First-principles data

- Sr2NiMoO6 (I4/m): r²SCAN+U shear modulus of elasticity 60.6 GPa, modulus of elasticity 160 GPa, ν 0.32, ρ_calc 5.80 g/cm³, B 152 GPa, universal elastic anisotropy (AU) 0.23
- KSr2Ni2Ir4Ge2Si2As2 (I4/mmm): r2SCAN shear modulus of elasticity 46 GPa, modulus of elasticity 114 GPa
- Rh2GaAl8 (C2/m): r2SCAN shear modulus of elasticity 63.5 GPa, modulus of elasticity 163 GPa, ν 0.28, ρ_calc 4.81 g/cm³, B 122 GPa, universal elastic anisotropy (AU) 0.28
- HfFe (Pm-3m): r2SCAN shear modulus of elasticity 85 GPa, modulus of elasticity 216 GPa
- Y3Mg4S8 (C2/m): r2SCAN shear modulus of elasticity 46.5 GPa, modulus of elasticity 116 GPa, ν 0.25, ρ_calc 3.30 g/cm³, B 76.7 GPa, universal elastic anisotropy (AU) 0.35
- ScHfC2 (R-3m): PBEsol shear modulus of elasticity 130 GPa, modulus of elasticity 321 GPa
- Al3Te3I (Pnma): r²SCAN+rVV10 shear modulus of elasticity 10.6 GPa, modulus of elasticity 26.4 GPa, ν 0.25, ρ_calc 4.25 g/cm³, B 16.0 GPa, universal elastic anisotropy (AU) 1.1
- MnFeRuGa (Cm): r2SCAN shear modulus of elasticity 58.7 GPa, modulus of elasticity 157 GPa, ν 0.34, ρ_calc 8.87 g/cm³, B 162 GPa, universal elastic anisotropy (AU) 6.3
- La3CuO (Pnma): r2SCAN shear modulus of elasticity 26 GPa, modulus of elasticity 68 GPa
- CdBi2 (P21/c): r²SCAN+rVV10 shear modulus of elasticity 11 GPa, modulus of elasticity 30 GPa
- FePtGa (P63/mmc): r2SCAN shear modulus of elasticity 42 GPa, modulus of elasticity 116 GPa
- RuRhGa2 (P4/mmm): r2SCAN shear modulus of elasticity 105 GPa, modulus of elasticity 272 GPa, ν 0.29, ρ_calc 10.6 g/cm³, B 221 GPa, universal elastic anisotropy (AU) 0.00
- HfCu2Zn10 (Fmmm): r2SCAN shear modulus of elasticity 63.8 GPa, modulus of elasticity 162 GPa, ν 0.27, ρ_calc 8.73 g/cm³, B 116 GPa, universal elastic anisotropy (AU) 0.24
- PtInSn (F-43m): r2SCAN shear modulus of elasticity 33.7 GPa, modulus of elasticity 91.7 GPa, ν 0.36, ρ_calc 10.7 g/cm³, B 108 GPa, universal elastic anisotropy (AU) 0.00
- Be3N2 (Ia-3d): r2SCAN shear modulus of elasticity 97 GPa, modulus of elasticity 254 GPa
- V2MnGa (Immm): r2SCAN shear modulus of elasticity 69 GPa, modulus of elasticity 169 GPa
- Mg3MnCo2 (Fd-3m): r2SCAN shear modulus of elasticity 45.2 GPa, modulus of elasticity 108 GPa, ν 0.19, ρ_calc 4.27 g/cm³, B 58.1 GPa, universal elastic anisotropy (AU) 0.03
- Sr2MgIrO6 (I4/m): r2SCAN shear modulus of elasticity 53.7 GPa, modulus of elasticity 143 GPa, ν 0.33, ρ_calc 6.62 g/cm³, B 142 GPa, universal elastic anisotropy (AU) 0.47
- YMo3B7 (Pnma): r2SCAN shear modulus of elasticity 198 GPa, modulus of elasticity 475 GPa, ν 0.20, ρ_calc 6.85 g/cm³, B 263 GPa, universal elastic anisotropy (AU) 0.12
- wolframite NiWO4: r2SCAN shear modulus of elasticity 75 GPa, modulus of elasticity 196 GPa
- ScAl3 (P63/mmc): r2SCAN shear modulus of elasticity 53 GPa, modulus of elasticity 133 GPa [experiment: ScAl3 (Pm-3m): shear modulus 68 GPa, Young's modulus 166 GPa (295 K)]
- KNbTe2 (P21/m): r²SCAN+rVV10 shear modulus of elasticity 24 GPa, modulus of elasticity 60 GPa
- Mn2Ru4GaGe (R-3m): r2SCAN shear modulus of elasticity 131 GPa, modulus of elasticity 331 GPa
- MgSc2Hf3N6 (C2/m): r2SCAN shear modulus of elasticity 176 GPa, modulus of elasticity 420 GPa, ν 0.20, ρ_calc 8.93 g/cm³, B 230 GPa, universal elastic anisotropy (AU) 0.01